According to DFT-PBEsol, GaBPSb [P3m1, No. 156] (P = 3 GPa) has a lowest q = 0 optical phonon frequency ν_opt (minus sign if imaginary) of 70.87 1/cm, a mean phonon thermal conductivity κ_ph at a temperature of 300 K of 73.14 W/(m·K), a basal-plane (⊥ c) lattice thermal conductivity at T = 300 K of 80.54 W/(m·K), a lattice contribution to the c-axis thermal conductivity at 300 K of 58.33 W/(m·K) and a Tr(κ_L)/3 at 300 K with zero isotopic mass variance of 76.89 W/(m·K).
According to DFT-r2SCAN, Pt2Si [I4/mmm] (at 6 GPa) has a lowest q = 0 optical phonon frequency ν_opt (minus sign if imaginary) of 146.4 1/cm, an e-ph resistivity at 300 K (I ∥ ab) of 4.332 μΩ·cm, a phonon-limited resistivity along the c axis at 300 K of 3.284 μΩ·cm, an electron-phonon mass enhancement parameter λ of 0.264 and a mean free path of electrons at 300 K of 38.68 nm. As measured, Pt2Si (I4/mmm) has a resistivity of 35.2 μΩ cm (film, 295 K, four-point probe).
At the DFT-PBE level, NbMo2 [I4/mmm, No. 139] shows a lowest q = 0 optical phonon frequency ν_opt (minus sign if imaginary) of 186.1 1/cm.
According to PET-OMat-S (machine-learned potential), HfZr3N4 [P4/mmm] has a lowest q = 0 optical phonon frequency ν_opt (minus sign if imaginary) of 115.1 1/cm.
At the PET-MAD-S 1.6 (machine-learned potential) level, ordered Hf0.5Zr0.5WN2 [I-4m2, No. 119] shows a lowest q = 0 optical phonon frequency ν_opt (minus sign if imaginary) of -260.7 1/cm.
According to DFT-PBE, a two-dimensional crystal of MnI2 (remark: not the ground state) has a lowest q = 0 optical phonon frequency ν_opt (minus sign if imaginary) of 61.80 1/cm.
According to DFT-PBEsol, ordered In0.25Al0.75P [P-43m, No. 215] has a lowest q = 0 optical phonon frequency ν_opt (minus sign if imaginary) of 91.33 1/cm, a mean phonon thermal conductivity κ_ph at a temperature of 300 K of 29.12 W/(m·K) and a Tr(κ_L)/3 at 300 K with zero isotopic mass variance of 29.19 W/(m·K).
According to DFT-r2SCAN, NiRu [P4/mmm, No. 123] has a lowest q = 0 optical phonon frequency ν_opt (minus sign if imaginary) of 184.3 1/cm, an e-ph resistivity at 300 K (I ∥ ab) of 10.14 μΩ·cm, a phonon-limited resistivity along the c axis at 300 K of 11.19 μΩ·cm, an electron-phonon mass enhancement parameter λ of 0.526 and a mean free path of electrons at 300 K of 4.678 nm.